{"compound": "chalcopyrite As2SiZn", "system": "H_i center, in the growth that favours it most", "method": "r2SCAN with HSE06 band edges", "formation energy with Fermi level at valence band top (charge +1) [eV]": 1.15, "formation energy with Fermi level at valence band top (charge -1) [eV]": 2.73}
{"compound": "Hf2SSe5Zr", "space_group": "No. 156", "system": "on the lattice of Hf2TiSSe5", "method": "rVV10", "remark": "doubtful: the gap is so narrow that the bands may be crossed or inverted", "calculated smallest direct gap [eV]": 1.044}
{"compound": "Li2CeBiS4", "space_group": "P2/m", "method": "r2SCAN", "energy above hull [meV/atom]": 19, "cohesive energy [eV/atom]": 4.10, "density [g/cm³]": 4.62}
{"compound": "LiScI4", "space_group": "C2/m", "system": "sheet, 2 layers", "method": "r2SCAN+D3(BJ)", "cleavage energy [J/m²]": 0.21}
{"compound": "Br4InMgRb", "space_group": "No. 11", "method": "r2SCAN+rVV10", "nearest neighbours (Mg–Br) [Å]": 2.46, "nearest neighbours (In–Br) [Å]": 3.20, "nearest neighbours (Rb–Br) [Å]": 3.36}
{"compound": "BiLi3O4", "space_group": "No. 136", "method": "r2SCAN", "electron mass (in the ab plane) [m_e]": 0.64, "electron mass (along c) [m_e]": 0.52}
{"compound": "Bi2Ca", "space_group": "No. 63", "method": "r2SCAN+rVV10", "percent change of axes for 1 percent of volume (a)": 0.31, "percent change of axes for 1 percent of volume (b)": 0.50, "percent change of axes for 1 percent of volume (c)": 0.19}
{"compound": "BaSmCuS3", "space_group": "Cmcm", "method": "HSE06", "remark": "4f levels left out", "calculated band gap [eV]": 2.06}
{"compound": "stillwellite-type BGeLaO5", "space_group": "No. 144", "method": "r2SCAN", "electron mass (in the ab plane) [m_e]": 0.67, "electron mass (along c) [m_e]": 0.72}
{"compound": "CoLa2MgSn", "space_group": "No. 123", "method": "r2SCAN", "elastic constant (C11) [GPa]": 104, "elastic constant (C12) [GPa]": 33.3, "elastic constant (C13) [GPa]": 26.9, "elastic constant (C33) [GPa]": 119, "elastic constant (C44) [GPa]": 33.6, "elastic constant (C66) [GPa]": 17.4}
{"compound": "double perovskite Ca2InO6Ta", "system": "at 600 K", "method": "r2SCAN", "cubic forces at classical thermal displacements percent of harmonic": 22, "four phonon percent of heat carrying phonons scattering": 15, "tunnelling percent of conductivity": 28}
{"compound": "Au2FeNi", "space_group": "No. 99", "method": "r2SCAN", "electrons per atom (filled shells, Fe 3d)": 6.6, "band centre from the Fermi level (filled shells, Fe 3d) [eV]": -3.59, "electrons per atom (filled shells, Ni 3d)": 8.9, "band centre from the Fermi level (filled shells, Ni 3d) [eV]": -2.08, "electrons per atom (filled shells, Au 5d)": 9.7, "band centre from the Fermi level (filled shells, Au 5d) [eV]": -4.69}
{"compound": "K3PdPu2O9", "space_group": "P-3m1", "method": "r2SCAN", "nearest neighbours (Pu–O) [Å]": 2.02, "nearest neighbours (Pd–O) [Å]": 2.06, "nearest neighbours (K–O) [Å]": 2.90}
{"compound": "Cl8Hg2V3", "space_group": "No. 12", "method": "r2SCAN+U+rVV10", "net moment [μB per atom]": 0.55}
{"compound": "Pd3Ti4W", "space_group": "No. 123", "method": "r2SCAN", "net moment [μB per atom]": 0.00}
{"compound": "Mo6Ta5Ti", "space_group": "No. 71", "method": "r2SCAN", "states at Fermi level with spin-orbit coupling [per eV per atom]": 0.88}
{"compound": "TiRuCoGa", "space_group": "F-43m", "system": "at 4 GPa", "method": "LDA", "calculated band gap [eV]": 0.00}
{"compound": "tetragonal yttrium disilicide (101)/CaSnF6(01-12) stack", "method": "r2SCAN+rVV10", "shortest distance across [Å]": 2.14, "interface dipole [eV]": -1.27}
{"compound": "NbSi2Zr2", "space_group": "No. 127", "method": "r2SCAN", "interband ε2 (0.5 eV)": 44, "interband ε2 (0.75 eV)": 38, "interband ε2 (1 eV)": 34, "interband ε2 (1.25 eV)": 28, "interband ε2 (1.5 eV)": 24, "interband ε2 (2 eV)": 17}
{"compound": "Cs2S4SrZn2", "space_group": "No. 12", "method": "HSE06", "calculated least direct gap [eV]": 3.49, "calculated band gap with spin-orbit coupling [eV]": 3.48}
{"compound": "PtAs2", "space_group": "Pa-3", "lab value": "Debye temperature 325 K (approximate)", "method": "OFR2", "longitudinal speed of sound [km/s]": 5.10, "transverse speed of sound [km/s]": 2.97, "Debye temperature [K]": 373}
{"compound": "GeO4Zr", "space_group": "No. 65", "system": "-1.5% biaxial strain in the (010) plane", "lab value": "unstrained GeO4Zr (I41/a): volume 10.41 Å³/atom (diffraction)", "method": "TPSS", "volume [Å³ per atom]": 11.1}
{"compound": "KNO3", "space_group": "R32", "method": "DSH", "calculated smallest direct gap [eV]": 9.559}
{"compound": "(010)-oriented Cr7O24P6 surface", "space_group": "No. 2", "system": "O (out of CrO3) termination above CrO2 (out of CrO3) and P, from the bulk band edges", "method": "r2SCAN+U", "surface electron affinity [eV]": 4.06}
{"compound": "TiRh6In5", "space_group": "Cmmm", "method": "r2SCAN", "field gradient Vzz (Ti) [×10²¹ V/m²]": -0.29, "field gradient's asymmetry (Ti)": 0.94, "quadrupole coupling size (Ti) [MHz]": 1.73, "highest NQR line (Ti) [MHz]": 0.335}
{"compound": "O6Se2Si", "space_group": "No. 14", "method": "r2SCAN", "vibrational free energy (50 K) [meV/atom]": 83, "vibrational free energy (100 K) [meV/atom]": 82, "vibrational free energy (200 K) [meV/atom]": 75, "vibrational free energy (298 K) [meV/atom]": 62, "vibrational free energy (600 K) [meV/atom]": -10, "vibrational free energy (1000 K) [meV/atom]": -159}
{"compound": "(0001)-oriented BeIr3Si2 surface", "space_group": "No. 164", "method": "r2SCAN", "remark": "perhaps lowered by a distortion", "surface energy [J/m²]": 0.57}
{"compound": "Al6La4O15", "space_group": "No. 15", "method": "an estimate of Ce³⁺'s light (PBEsol ΔSCF and a learned potential's force constants)", "estimated Stokes shift of Ce³⁺ [eV]": 0.31, "estimated width of each of Ce³⁺'s two emission bands at 300 K [meV]": 227}
{"compound": "AuC2Cr4Ga", "space_group": "No. 187", "method": "r2SCAN", "resistivity times mean free path along worst axis [×10⁻¹⁶ Ω m²]": 90.5, "spin polarisation of current [%]": 34}
{"compound": "La2Pd6Sb", "space_group": "No. 225", "method": "r2SCAN", "calculated band gap [eV]": 0.00}
{"compound": "molybdenum(110) contact on barium molybdate (001)", "method": "r2SCAN+rVV10 with HSE06 band edges", "remark": "this method failed a lab check: a barrier's change between two metals on one substrate", "electron barrier [eV]": 1.00, "hole barrier [eV]": 4.53}
{"compound": "Br4Cs10O3", "space_group": "No. 139", "method": "HSE06", "calculated least direct gap [eV]": 1.72, "calculated band gap with spin-orbit coupling [eV]": 1.72}